First-principles data

[HSE] HfMoNiSi2 (I-4m2): volume = 14.9 Å³/atom
[r²SCAN] SrAgP (P63/mmc): volume = 23.3 Å³/atom [experiment: volume 23.09 Å³/atom (diffraction)]
[r²SCAN] β-beryllium monoxide: volume = 7.1 Å³/atom [experiment: volume 6.97 Å³/atom (diffraction)]
[PET-OMAD-S (machine-learned potential)] In6NSb5 (Pmm2): volume = 30.5 Å³/atom
[LAK] Tl4Ta2S11 (P-1): volume = 28.3 Å³/atom [experiment: volume 25.74 Å³/atom (diffraction)]
[HSE06+D3] barium boride (BaB6) (Pm-3m): volume = 10.7 Å³/atom [experiment: volume 11.11 Å³/atom (diffraction)]
[r²SCAN] Pd2CuBi (P4/mmm): volume = 17.0 Å³/atom
[r²SCAN] Sc4TiO8 (C2/m): volume = 12.2 Å³/atom